DFT results

Within r2SCAN meta-GGA, a (0001)-oriented surface of Y6TeO12 [R-3] (top layer 3 O, then 3 O and 3 Y) is found to have a filled surface-state position with respect to the VB maximum of 0.25 eV and an isotropic part of the surface stress tensor (positive for tension) of 2.3 N/m.

Within r2SCAN meta-GGA, GaAg9S6 [P1] is found to have a theoretical electronic band gap of 0.38 eV.

Within r2SCAN meta-GGA, MoPaErO6 [P42nm] is found to have an electron density-of-states effective mass of 6.8 m₀, a conduction-band effective DOS at 300 K of 4.5e+20 cm^-3, a ΔE to next CB (same spin) of 0.00 eV, an E_CBM(opposite spin) − E_CBM of 0.74 eV, an effective mass (holes) of 14 m₀ and a m*_DOS,h of 8.8 m₀.

Rh2LaGe2 [I4/mmm] was studied in r2SCAN meta-GGA, where its r2SCAN electron-phonon resistivity at 300 K in the lowest-resistivity direction, including any SOC correction equals 12.99 μΩ-cm.

Within r2SCAN+U, divanadium trioxide [P-1] is found to have a theoretical electronic band gap of 0.99 eV. In the lab, V2O3 (monoclinic, antiferromagnetic insulator, C2/c) shows a band gap of 0.75 eV (single crystal, optical conductivity).

Within r2SCAN meta-GGA, Al3Ag7Ca2 [P2/m] is found to have a real permittivity ε′ at 633 nm of -11 and an imaginary part of the dielectric function at 633 nm of 8.8.

Mg3HfPd4 [P4/mmm] was studied in r2SCAN meta-GGA, where its density of states N(E) averaged over approximately EF ± 0.2 eV equals 0.464 states/eV per atom.

Within HSE06 hybrid DFT, MoCa2O5 [C2] is found to have a theoretical electronic band gap of 4.41 eV.